When Zr₂Cr₂Ge₂C (No. 12) is calculated with r2SCAN meta-GGA, the average atomic basin volume of zirconium from Bader analysis is 14.2 Å^3, the average atomic basin volume of chromium from Bader analysis is 11.6 Å^3, the average atomic basin volume of germanium from Bader analysis is 20.8 Å^3 and the average atomic basin volume of carbon from Bader analysis is 13.4 Å^3. In experiments on TmCd (Pm-3m), the volume is 24.21 Å³/atom (diffraction). When CsCl-type TmCd is calculated with B3LYP, the average volume per atom is 26 Å³ per atom.